Calculated properties

Calculations on FeOs$_{2}$Be$_{3}$ (space group P6$_{3}$/mmc, #194) with DFT-r2SCAN yield a mean Bader basin volume (Fe) of 14.8 Å³, a mean Bader basin volume (Os) of 19.6 Å³ and a mean Bader basin volume (Be) of 1.9 Å³. With r2SCAN+U, we obtain for Sr3FeScO6 (space group R-3c) (at 600 K) a cubic forces at classical thermal displacements percent of harmonic of 19, a four phonon percent of heat carrying phonons scattering of 12 and a tunnelling percent of conductivity of 26. With DFT-r2SCAN, we obtain for Ga substituting for In (site 4 of 6) in In3PAs2 (space group Pm) (1 in 12) a lattice constant a of 7.354 Å, a lattice constant b of 4.247 Å, a lattice constant c of 10.39 Å, a mean distance from the doped site to its 4 nearest neighbours of 2.481 Å and a change in volume per atom of -1.787 %. Calculations on Ti2N (space group P-3m1) (+2.4% shear strain between [11-20] and [1-100]) with DFT-PBEsol yield a lowest optical phonon at the zone centre (negative if imaginary) of 192.7 cm⁻¹. Calculations on AgBiP$_{2}$S$_{6}$ (space group P$\bar{1}$, #2) with rev-vdW-DF2 yield a lattice constant a of 6.417 Å, a lattice constant b of 7.181 Å, a lattice constant c of 9.600 Å, a cell angle α of 92.23 degrees, a cell angle β of 91.43 degrees and a cell angle γ of 95.41 degrees. Measurements on AgBiP2S6 (P-1) find a = 6.383, b = 7.144, c = 9.537 Å (single crystal, 298 K, single-crystal X-ray diffraction, on the paper's own axes). Calculations on $\mathrm{V_{Se}}^{0}$ in SrCu$_{2}$GeSe$_{4}$ (space group P3$_{1}$21, #152) (Se-rich chemical potentials) with DFT-r2SCAN yield a formation energy of 1.90 eV. With DFT-r2SCAN, we obtain for Pd$_{5}$CuP (space group P4/mmm, #123) a mean Bader charge (Pd) of -0.09 e, a mean Bader charge (Cu) of 0.30 e and a mean Bader charge (P) of 0.13 e. Calculations on AlPb$_{2}$NbO$_{6}$ (space group Amm2, #38) with DFT-r2SCAN yield a hole mass (harmonic mean over directions) of 0.514 m_e. With DFT-r2SCAN, we obtain for the (001) face of Sr$_{3}$CaIr$_{2}$O$_{9}$ (space group P2$_{1}$/c, #14) (terminated by O over O, O, O and Sr$_{2}$Ir$_{2}$) a work function of 4.61 eV. Calculations on CaSi(BO3)2 (space group R-3) with r2SCAN shifted to the HSE06 gap yield a refractive index at 589 nm (across c) of 1.73 and a refractive index at 589 nm (along c) of 1.67. Calculations on CaCu$_{2}$Si$_{2}$N (space group I4/mmm, #139) with MACE-MPA-0 (machine-learned potential) (remark: without LO-TO splitting) yield a highest zone-center phonon frequency of 839 cm-1. Calculations on GdB (space group Cmcm, #63) with DFT-r2SCAN yield a calculated band gap of 0.00 eV. With DFT-r2SCAN, we obtain for YNi$_{2}$GaSi (space group P4/nmm, #129) a mean Bader basin volume (Y) of 14.5 Å³, a mean Bader basin volume (Ni) of 15.3 Å³, a mean Bader basin volume (Ga) of 15.7 Å³ and a mean Bader basin volume (Si) of 15.5 Å³. With DFT-r2SCAN, we obtain for Ag$_{4}$Au$_{4}$In (space group I4/mmm, #139) a rms displacement along one axis at 298 K (Ag) of 0.107 Å, a rms displacement along one axis at 298 K (Au) of 0.108 Å and a rms displacement along one axis at 298 K (In) of 0.105 Å. With DFT-r2SCAN, we obtain for CuTiTe$_{2}$ (space group P2$_{1}$/m, #11) an elastic constant (C46) of -1.9 GPa. Calculations on Ta8In (space group I4/mmm) with DFT-r2SCAN yield a lattice constant a of 9.861 Å, a lattice constant c of 3.410 Å, a density of 15.65 g/cm³ and a mean distance to the nearest neighbour of 2.837 Å.